Task: estimate the r2SCAN+U+rVV10 result for Co3 Cr1 O8 (space group #12).
Answer: compression modulus 80 GPa

Q: What does HSE06 + SOC give for silver permanganate (AgMnO4) (space group #14)?
A: The intrinsic thermopower at 900 K is 188 uV/K.

Q: What does r2SCAN+rVV10 give for W2N3 (space group P63/mmc)?
A: The plasma energy ħω_p is 3.83 eV, the RMS Fermi velocity is 4.09 ×10⁵ m/s, the resistivity–mean free path product (ρλ) is 14.3 ×10⁻¹⁶ Ω m², the smallest principal plasma frequency is 2.20 eV, the plasma frequency along the direction where it is highest is 4.42 eV and the resistivity–mean free path product along the best axis is 10.8 ×10⁻¹⁶ Ω m².

Task: estimate the r2SCAN+U result for Mn1 O4 Tb1 (space group #141).
Answer: effective hole mass parallel to the ab plane 5.0 m_0 and m*_h,∥c 4.9 m_0

Q: What does r²SCAN give for Ce1 Na3 S6 Sb2 (space group #12)?
A: The average Bader charge of Na is 0.86 e, the average Bader charge of Ce is 1.86 e, the average Bader charge of Sb is 1.30 e and the average Bader charge of S is -1.18 e.

Q: What does r²SCAN give for Ca1 Ga4 In2 (space group #63)?
A: The real part of the dielectric constant at a wavelength of 633 nm is -4.7 and the imaginary permittivity ε″ at 633 nm is 39.

Q: What does r²SCAN give for Ga1 Gd3 Mn1 S7 (space group #173) (at T = 300 K)?
A: The 50% thermal conductivity accumulation frequency at 100 nm grain size is 39 cm^-1 and the 90% thermal conductivity accumulation frequency at 100 nm grain size is 100 cm^-1.

Experimentally, Cr1 Pt3 (Pm-3m) has an ordered moment of 2.88 μB (for Cr, polarized neutron diffraction).
Q: What does AM05 give for Cr1 Pt3 (space group #194) (↑↓↑↓ spin order)?
A: The maximum spin magnetic moment on a single atom is 2.366 μ_B.

Task: estimate the r2SCAN+D3(BJ) result for Ga3 Hg3 I3 Se1 Te2 (space group #157) (remark: without LO-TO splitting).
Answer: top zone-centre optical mode 256 cm^-1

Task: estimate the r2SCAN with HSE06 band edges result for an oxygen vacancy in lanthanum orthoantimonate (LaSbO4) (space group #14) (on the 4e position, fractional coordinates 0.09, 0.12, 0.33) (remark: further charges may be stable).
Answer: ZPL (h⁺ capture at q = +1) 2.50 eV, lattice reorganization energy λ (h⁺ capture, initial q = +1) 1.63 eV, mean phonon energy ħω for hole capture at q = +1 43 meV, lower-bound Huang-Rhys factor for capture of a hole by the defect with charge +1 38.2, classical barrier for nonradiative hole capture in charge state +1 0.12 eV and emission peak energy for radiative hole capture in charge state +1 0.87 eV

Task: estimate the WC result for Se1 Sn3 Te2 (space group #139) (at 3 GPa).
Answer: calculated band gap 0.00 eV

Q: What does DFT-LDA give for Ag3 Al1 Ga2 O6 (space group #12)?
A: The calculated band gap is 0.90 eV.

Task: estimate the r²SCAN result for Ni5Cu2SiB2 (space group P4/mbm).
Answer: average Bader charge of Ni -0.11 e, average Bader charge of Cu 0.30 e, average Bader charge of Si 0.38 e and average Bader charge of B -0.22 e

Task: estimate the HISS result for Cu1 Pd2 Zr1 (space group #139).
Answer: average volume per atom 15.5 Å^3/atom

Task: estimate the r²SCAN result for Na5Eu4Si4O16F (space group I-4).
Answer: effective mass of conduction electrons within the a–b plane 25 m_0 and conduction-band effective mass along c 38 m_0

Q: What does HSE give for the (100) surface of BaCuGa3 (space group I4mm) (8.8 Å film)?
A: The work function is 3.31 eV.

Task: estimate the HSE result for electrons in As2 Dy2 Ni1 (space group #194).
Answer: Seebeck coefficient at 900 K and a carrier concentration of 1e+18 cm⁻³ -25 uV/K, Seebeck coefficient at 900 K and a carrier concentration of 1e+19 cm⁻³ -25 uV/K, Seebeck coefficient at 900 K and a carrier concentration of 1e+20 cm⁻³ -27 uV/K and Seebeck coefficient at 900 K and a carrier concentration of 1e+21 cm⁻³ -37 uV/K

Task: estimate the HSE06 + SOC result for holes in In1 O9 Ta3 (space group #11).
Answer: Seebeck coefficient at 300 K and a carrier concentration of 1e+18 cm⁻³ 693 uV/K, Seebeck coefficient at 300 K and a carrier concentration of 1e+19 cm⁻³ 496 uV/K, Seebeck coefficient at 300 K and a carrier concentration of 1e+20 cm⁻³ 308 uV/K and Seebeck coefficient at 300 K and a carrier concentration of 1e+21 cm⁻³ 149 uV/K

Q: What does r2SCAN+rVV10 give for LaY3Se6 (space group P21/m) (at 300 K)?
A: The phonon thermal conductivity (κ_ph) is 2.6 W m-1 K-1, the κ_lat without phonon-isotope scattering is 2.6 W m-1 K-1, the lattice thermal conductivity at a crystallite size of 100 nm is 1.9 W m-1 K-1, the lattice heat diffusivity is 1.7 mm²/s, the C_V/V is 1.48 MJ/(m³ K) and the C_v-weighted anharmonic phonon linewidth as % of frequency is 1.2.

Q: What does r2SCAN+rVV10 give for As2 Ba2 S5(210) (space group #29) (Ba (out of Ba4S2) termination above S, S (out of AsS3), half a layer of S, AsS2 (out of AsS3), AsS2, Ba3S2 (out of Ba4S2) and As, from the bulk band edges)?
A: The surface electron affinity χ is 3.23 eV.

Task: estimate the GGA-PBEsol result for BaSi2 (space group I41/amd).
Answer: electrical resistivity at 300 K 50.4 micro-ohm cm

Task: estimate the r²SCAN result for Al1 Ga2 Ge2 Rh1 Sc3 (space group #38).
Answer: volume-normalized absorption cross section of a small nanosphere in water (400–700 nm) 9.7 μm²/μm³ and volume-normalized absorption cross section of a small nanosphere in water (700–1350 nm) 3.6 μm²/μm³

Task: estimate the r²SCAN result for Cu1 Ga10 La3 (space group #47).
Answer: EFG tensor eigenvalue V_zz for Cu -0.71 ×10²¹ V/m², η_Q(Cu) 0.46, size of the Cu NMR quadrupolar coupling C_Q 3.79 MHz and Cu NQR frequency ν_NQR (highest line) 1.96 MHz

Q: What does r²SCAN give for Ag2 Zn3 (space group #12)?
A: The EFG tensor eigenvalue V_zz for Ag is 0.86 ×10²¹ V/m² and the η_Q(Ag) is 0.58.